CsK2F3 [#164] by r2SCAN -> V_zz(Cs) -10.3 ×10²¹ V/m², Cs quadrupolar asymmetry parameter η_Q 0.00, abs(C_Q) for Cs 0.852 MHz, position of the highest-frequency peak in the cesium NQR spectrum 0.183 MHz, V_zz(K) 1.12 ×10²¹ V/m², K quadrupolar asymmetry parameter η_Q 0.00
LiMnPaSe4 [Imma] by r2SCAN+rVV10 -> density of states effective mass for electrons 8.5 mₑ, CB effective density of states at 300 K 6.2e+20 cm⁻³, energy offset of the next same-spin conduction band 0.00 eV, effective hole mass 1.3 mₑ, density-of-states mass m_d* for holes 2.3 mₑ, effective valence band density of states (300 K) 8.6e+19 cm⁻³
In2WO6 [#136] by r2SCAN -> static relative permittivity 27
CsAgO [#139], Cs_i center, in the growth that favours it most by r2SCAN+rVV10 with HSE06 band edges -> energy of formation for net charge 0 with the electron chemical potential at the VBM 2.40 eV
Ti5P2Te4 [#166] by r2SCAN+rVV10 (remark: metallic, and in good metals electrons carry most of the heat) -> Pugh's ratio B/G 1.68, v_l 4.31 km s⁻¹, shear-wave speed c_s 2.48 km s⁻¹, average acoustic velocity 2.75 km s⁻¹, Debye temperature θ_D 300 K, theoretical minimum κ_L 0.69 W/(m K)
C4H6N4O3Se2 [#2] by rVV10 (remark: doubtful) -> harmonic average of the effective mass of holes over crystal directions 5.426 mₑ
Sr3Fe2CmO8 [#38] by r2SCAN+U -> net magnetic moment 0.00 μB per formula unit
Ba4Pt2Ag5 [#10] by r2SCAN -> small-sphere absorption in water over the 400–700 nm range 22 μm²/μm³, small-sphere absorption in water over the 700–1350 nm range 8.2 μm²/μm³
C5H4Br2CuN [P21/c] by r2SCAN+rVV10 -> energy separation ΔE to the next valence band 0.00 eV
langbeinite-type thallium cadmium sulfate by r2SCAN+rVV10 -> bulk elastic modulus 40 GPa
Sc4Pt5 [#193] by r2SCAN -> ΔH_f -1.2 eV per atom
Si3As4 [C2/m] by r2SCAN -> density ρ 3.60 g/cm^3, energy above the lowest-energy combination of other phases 44 meV atom⁻¹, atomisation energy per atom 3.72 eV per atom
In3AsSe3 [Cm], P on Se's site, site 2a at 0.68 0 0.53 by r2SCAN+rVV10 with HSE06 band edges (remark: further charges may be stable) -> zero-phonon energy for electron capture at a centre of charge 0 0.44 eV, lattice reorganization energy λ (e⁻ capture, initial q = 0) 0.49 eV, average phonon energy for electron capture in charge state 0 16 meV, lower bound on the HR factor for electron capture at charge 0 30.6, classical nonradiative multiphonon (NMP) barrier for electron capture in charge state 0 0.00 eV
YPu2I6 [#12] by r2SCAN+rVV10 -> monolayer thickness between outermost atomic centers 4.60 angstrom, bulk interlayer spacing 7.48 angstrom, minimum interlayer atom–atom distance 4.11 angstrom
CaGa2S4 [Fddd], Gd on Ca's site, site 8a at 0.12 0.12 0.12 by r2SCAN with HSE06 band edges (remark: 4f levels left out) -> (0/1+) charge transition level above the VBM 3.32 eV, (1-/0) charge transition level above the VBM 3.50 eV, (3-/1-) charge transition level above the VBM 3.81 eV, (3-/1-) charge transition level below the CBM 0.14 eV
Pb5S2I6 [#12], on the r2SCAN+rVV10 structure by CAM-B3LYP -> theoretical energy band gap 5.0 eV [experiment: band gap 1.73 eV (diffuse reflectance)]
Ba2RhCuGa6 [R-3m] by r2SCAN -> volume per atom 22 Å3/atom
AgTi3S6 [#148] by r2SCAN -> 4d-projected local density of states at the Fermi level per eV per silver atom 0.068, 3d-projected local density of states at the Fermi level per eV per titanium atom 1.07, 3p-projected local density of states at the Fermi level per eV per sulfur atom 0.11
EuZn [#221] by r2SCAN (remark: metallic, and in good metals electrons carry most of the heat) -> PBEsol Wiedemann-Franz electronic thermal conductivity κ_el at 300 K 32 W/(m K), Pugh's ratio B/G 1.40, v_l 3.22 km s⁻¹, shear-wave speed c_s 1.95 km s⁻¹, average acoustic velocity 2.15 km s⁻¹, Debye temperature θ_D 217 K, theoretical minimum κ_L 0.45 W/(m K)
P42/mnm MoO2(100) on I4/mcm BaTe2(112) by r2SCAN+rVV10 with HSE06 band edges (remark: this method failed a lab check: a barrier's change between two metals on one substrate) -> E_c − E_F at the interface 0.962 eV, E_F − E_v at the interface 0.117 eV
copper ditelluride [#58] by r2SCAN+rVV10 -> unscreened free-carrier plasma energy ħω_p 4.63 eV, lowest unscreened intraband plasma energy over electric-field directions 4.20 eV, lowest volume plasmon energy E_p 17.00 eV, −ε_1/ε_2 at 633 nm 0.16, α_s (opaque sample) 46 %, luminous transmittance of a 10 nm thick film 29 %
vanadium monoboride [#62] by r2SCAN -> unit-cell edge length a 5.648 angstrom, cell parameter along the b axis 2.966 angstrom, cell length c 4.295 angstrom, density ρ 5.700 g/cm^3, mean NN distance 2.006 angstrom, separation of the closest pair of atoms 1.791 angstrom [experiment: VB (Cmcm): density 5.62 g/cm³ (X-ray density)]
Ti3CrIr2 [#123] by r2SCAN -> mean-field estimate of the ordering temperature 558 K, paramagnetic Curie temperature θ_p 558 K, total magnon bandwidth W_mag 422 meV
RbNbSeS [P63mc] by r2SCAN+rVV10 -> shear modulus 45 GPa, Young's modulus 112 GPa
C8H4Cl12CuN6 [#2] by r2SCAN+rVV10 -> m*_h (8° off [10−1]) 42 mₑ
CsTlAsH [P3m1] by r2SCAN+rVV10 -> density of states effective mass for electrons 0.32 mₑ, CB effective density of states at 300 K 4.4e+18 cm⁻³, energy of the next conduction band above the lowest one 1.98 eV, effective hole mass 0.89 mₑ, density-of-states mass m_d* for holes 1.4 mₑ, effective valence band density of states (300 K) 4e+19 cm⁻³
Ru5PtGa6 [Immm] by r2SCAN (remark: metallic, and in good metals electrons carry most of the heat) -> Pugh's ratio B/G 2.17, v_l 5.63 km s⁻¹, shear-wave speed c_s 3.01 km s⁻¹, average acoustic velocity 3.36 km s⁻¹, Debye temperature θ_D 419 K, theoretical minimum κ_L 1.1 W/(m K)
A15 V3Ir [Pm-3n] by r2SCAN -> mean coefficient of linear thermal expansion at 1000 K 6.7 10⁻⁶/K, mean coefficient of linear thermal expansion at 1300 K 6.8 10⁻⁶/K
Ti3VAl2C2 [#156] by r2SCAN -> ε_2^inter(3 eV) 15, ε_2^inter(5 eV) 14
SrAl2Sb2O7 [R32], Te on Sb's site by r2SCAN with HSE06 band edges -> (0/1+) charge transition level above the VBM 3.17 eV, (0/1+) charge transition level below the CBM 1.21 eV, (1-/0) charge transition level above the VBM 3.59 eV, (1-/0) charge transition level below the CBM 0.78 eV, (2-/1-) charge transition level above the VBM 3.95 eV, (2-/1-) charge transition level below the CBM 0.42 eV
CaPbC4N4S4 [#5] by r2SCAN -> volume per atom 18 Å3/atom
ZrTi2N4 [#63], valence-band holes by HSE06+SOC -> Seebeck coefficient at 300 K and a carrier concentration of 1e+18 cm⁻³ -3 uV/K, Seebeck coefficient at 300 K and a carrier concentration of 1e+19 cm⁻³ -2 uV/K, Seebeck coefficient at 300 K and a carrier concentration of 1e+20 cm⁻³ 12 uV/K, Seebeck coefficient at 300 K and a carrier concentration of 1e+21 cm⁻³ 28 uV/K